Computed values

Calculations on BaSrTe2 (R-3m) with r2SCAN meta-GGA yield a lattice constant a of 4.867 Å, a lattice constant c of 23.86 Å, a density of 4.887 g/cm³, a mean distance to the nearest neighbour of 3.414 Å, a shortest distance from Ba to its first shell of neighbours of 3.502 Å and a longest distance from Ba to its first shell of neighbours of 3.502 Å.

With HSE06 hybrid DFT, we obtain for Ba2ZrGeO6 (P4/mmm) a lattice constant a of 5.653 Å, a lattice constant c of 4.136 Å, a density of 6.715 g/cm³ and a mean distance to the nearest neighbour of 2.137 Å.

Calculations on SrAl2Te4 (I422) with r2SCAN meta-GGA yield a lattice constant a of 8.405 Å and a lattice constant c of 6.716 Å.

With r2SCAN meta-GGA, we obtain for Mg2Cd2HgTe5 (Cm) (-1% biaxial strain in the (001) plane) a lattice constant a of 15.11 Å, a lattice constant b of 4.577 Å, a lattice constant c of 11.32 Å, a density of 5.372 g/cm³, a mean distance to the nearest neighbour of 2.801 Å and a shortest distance from Cd to its first shell of neighbours of 2.827 Å.

Calculations on Li2GeO3 (Cmc21) with HSEsol yield a lattice constant a of 9.540 Å, a lattice constant b of 5.417 Å and a lattice constant c of 4.806 Å. In the lab, it shows a = 9.634, b = 5.481, c = 4.843 Å (diffraction, on the paper's own axes).

With rVV10, we obtain for HfMo2Se2Te4 (P3m1) a lattice constant a of 3.635 Å, a lattice constant c of 21.13 Å, a density of 7.132 g/cm³ and a mean distance to the nearest neighbour of 2.749 Å.

With r2SCAN meta-GGA, we obtain for RbKO6 (C2/m) a lattice constant a of 7.507 Å, a lattice constant b of 5.484 Å, a lattice constant c of 6.583 Å, a density of 2.706 g/cm³, a mean distance to the nearest neighbour of 1.673 Å and a β of the conventional cell of 92.56 °.

With GGA-PBEsol, we obtain for a substitutional hydrogen impurity at the oxygen site (6-fold site) in SrCu2O3 (Pmmn) (1 in 24) a lattice constant a of 3.927 Å, a lattice constant b of 11.34 Å, a lattice constant c of 3.501 Å, a mean distance from the doped site to its 2 nearest neighbours of 1.743 Å and a change in volume per atom of -0.114 %.

With GGA-PBEsol, we obtain for CrB-type YSi a lattice constant a of 4.234 Å, a lattice constant b of 10.457 Å and a lattice constant c of 3.806 Å. In experiments on it, a = 4.251, b = 10.526, c = 3.826 Å (on the paper's own axes).

Calculations on Cu6ZnO8 (Fm-3m) (-1% uniaxial strain along [111]) with r2SCAN meta-GGA yield a lattice constant a of 9.018 Å, a density of 5.204 g/cm³, a mean distance to the nearest neighbour of 1.900 Å, a shortest distance from Cu to its first shell of neighbours of 1.877 Å, a longest distance from Cu to its first shell of neighbours of 1.891 Å and a mean transverse strain of 0.410 %.

With GGA-PBEsol, we obtain for Co2P2O7 (C2/m) (spins parallel) a lattice constant a of 6.448 Å, a lattice constant b of 8.118 Å, a lattice constant c of 4.556 Å, a density of 4.163 g/cm³ and a mean distance to the nearest neighbour of 1.622 Å.

With r2SCAN meta-GGA, we obtain for a substitutional calcium impurity at the copper site in stannite Cu2CdSnS4 (25% Ca) a lattice constant a of 5.710 Å, a lattice constant c of 11.36 Å, a mean distance from the doped site to its 4 nearest neighbours of 2.678 Å and a change in volume per atom of 9.167 %.

Calculations on KAg2SbS3 (P-1) with PBE0 yield a lattice constant a of 6.847 Å, a lattice constant b of 9.477 Å, a lattice constant c of 11.087 Å, a cell angle α of 91.46 degrees, a cell angle β of 92.53 degrees and a cell angle γ of 89.94 degrees.

Calculations on B19 TiAu (Pmma) (at 7.5 GPa) with GGA-PBEsol yield a lattice constant a of 4.550 Å, a lattice constant b of 2.795 Å, a lattice constant c of 4.881 Å, a density of 13.10 g/cm³, a mean distance to the nearest neighbour of 2.758 Å and a shortest distance from Ti to its first shell of neighbours of 2.758 Å. In experiments on TiAu (Pmma), a = 4.6, b = 2.93, c = 4.85 Å (powder, X-ray diffraction, on the paper's own axes).

With r2SCAN meta-GGA, we obtain for a substitutional silver impurity at the copper site in Hf3Cu2Al7 (C2/m) (1 in 6) a lattice constant a of 9.099 Å, a lattice constant b of 5.255 Å, a lattice constant c of 8.694 Å, a mean distance from the doped site to its 6 nearest neighbours of 2.564 Å and a change in volume per atom of 1.126 %.

With r2SCAN meta-GGA, we obtain for a substitutional gold impurity at the iridium site (site 3 of 3) in Ca2Ir5B4 (Fmmm) (1 in 15) a lattice constant a of 5.502 Å, a lattice constant b of 9.880 Å, a lattice constant c of 11.29 Å, a mean distance from the doped site to its 4 nearest neighbours of 2.262 Å and a change in volume per atom of 0.894 %.

Calculations on MgCo2BiO6 (R3) (at 4 GPa) with r2SCAN meta-GGA yield a lattice constant a of 5.156 Å, a lattice constant c of 12.85 Å, a density of 7.531 g/cm³, a mean distance to the nearest neighbour of 1.939 Å, a shortest distance from Bi to its first shell of neighbours of 2.188 Å and a longest distance from Bi to its first shell of neighbours of 2.326 Å.

Calculations on NbPd (P4/mmm) with r2SCAN meta-GGA yield a lattice constant a of 2.797 Å, a lattice constant c of 4.113 Å, a density of 10.29 g/cm³ and a mean distance to the nearest neighbour of 2.797 Å.

Calculations on Mg3Pd6Ag2Au (C2/m) (+1.6% biaxial strain in the (001) plane) with r2SCAN meta-GGA yield a lattice constant a of 9.590 Å, a lattice constant b of 5.938 Å, a lattice constant c of 6.838 Å, a density of 9.639 g/cm³, a mean distance to the nearest neighbour of 2.760 Å and a shortest distance from Ag to its first shell of neighbours of 2.753 Å.

With GGA-PBEsol, we obtain for V3Se4 (P-1) (+0.75% uniaxial strain along [001]) a lattice constant a of 3.318 Å, a lattice constant b of 6.113 Å, a lattice constant c of 6.751 Å, a density of 6.510 g/cm³, a mean distance to the nearest neighbour of 2.455 Å and a shortest distance from V to its first shell of neighbours of 2.411 Å.

With r2SCAN meta-GGA, we obtain for Bi4Si3O12 (I-43d) a lattice constant a of 10.309 Å. In the lab, it shows a = 10.3 Å (eulytite, neutron diffraction).

Calculations on CsLiSe (P-6m2) with GGA-PBEsol yield a lattice constant a of 4.418 Å, a lattice constant c of 5.295 Å, a density of 4.059 g/cm³ and a mean distance to the nearest neighbour of 2.926 Å.

Calculations on Ga6NP4As (P3m1) (at 10 GPa) with r2SCAN meta-GGA yield a lattice constant a of 3.657 Å, a lattice constant c of 18.11 Å, a density of 4.996 g/cm³, a mean distance to the nearest neighbour of 2.204 Å, a shortest distance from Ga to its first shell of neighbours of 1.929 Å and a longest distance from Ga to its first shell of neighbours of 2.366 Å.

With r2SCAN meta-GGA, we obtain for I substituting for Se (site 4 of 4) in YSeF (P21/m) (1 in 16) a lattice constant a of 10.05 Å, a lattice constant b of 4.079 Å, a lattice constant c of 13.03 Å, a mean distance from the doped site to its 5 nearest neighbours of 3.116 Å and a change in volume per atom of 0.785 %.

With r2SCAN meta-GGA, we obtain for Ni7Si3 (C2/m) a lattice constant a of 12.27 Å, a lattice constant b of 3.641 Å, a lattice constant c of 4.883 Å, a density of 7.758 g/cm³, a mean distance to the nearest neighbour of 2.300 Å and a β of the conventional cell of 103.7 °.

Calculations on Sr (Fm-3m) with r2SCAN meta-GGA yield a lattice constant a of 6.116 Å. Experimentally, it has a = 6.08 Å (fcc, 298 K).

With GGA-PBEsol, we obtain for β-LiPb (Pm-3m) a lattice constant a of 3.513 Å. Experiment gives LiPb (Pm-3m) a = 3.529 Å (CsCl (B2) type, powder, X-ray diffraction).

With GGA-PBEsol, we obtain for MnNi2 (P2_1/m) (-3% uniaxial strain along [100]) a lattice constant a of 2.406 Å, a lattice constant b of 4.048 Å, a lattice constant c of 6.638 Å, a density of 9.000 g/cm³, a mean distance to the nearest neighbour of 2.406 Å and a shortest distance from Ni to its first shell of neighbours of 2.406 Å.

With r2SCAN meta-GGA, we obtain for Hf2Zr2VN5 (C2/m) a lattice constant a of 10.55 Å, a lattice constant b of 3.196 Å, a lattice constant c of 7.781 Å, a density of 9.599 g/cm³, a mean distance to the nearest neighbour of 2.191 Å and a β of the conventional cell of 119.4 °.

Calculations on LuInSe2 (R3m) with r2SCAN meta-GGA yield a lattice constant a of 4.031 Å, a lattice constant c of 23.53 Å, a density of 6.738 g/cm³ and a mean distance to the nearest neighbour of 2.925 Å.

Calculations on Mn substituting for Cu in La2Rh3CuAl4 (P-4m2) (1 in 4) with r2SCAN meta-GGA yield a lattice constant a of 4.267 Å, a lattice constant c of 10.39 Å, a mean distance from the doped site to its 4 nearest neighbours of 2.568 Å and a change in volume per atom of 0.354 %.

With r2SCAN meta-GGA, we obtain for a substitutional scandium impurity at the calcium site in SrCa2Zn9 (C2/m) (1 in 6) a lattice constant a of 9.514 Å, a lattice constant b of 5.487 Å, a lattice constant c of 9.103 Å, a mean distance from the doped site to its 16 nearest neighbours of 3.196 Å and a change in volume per atom of -1.568 %.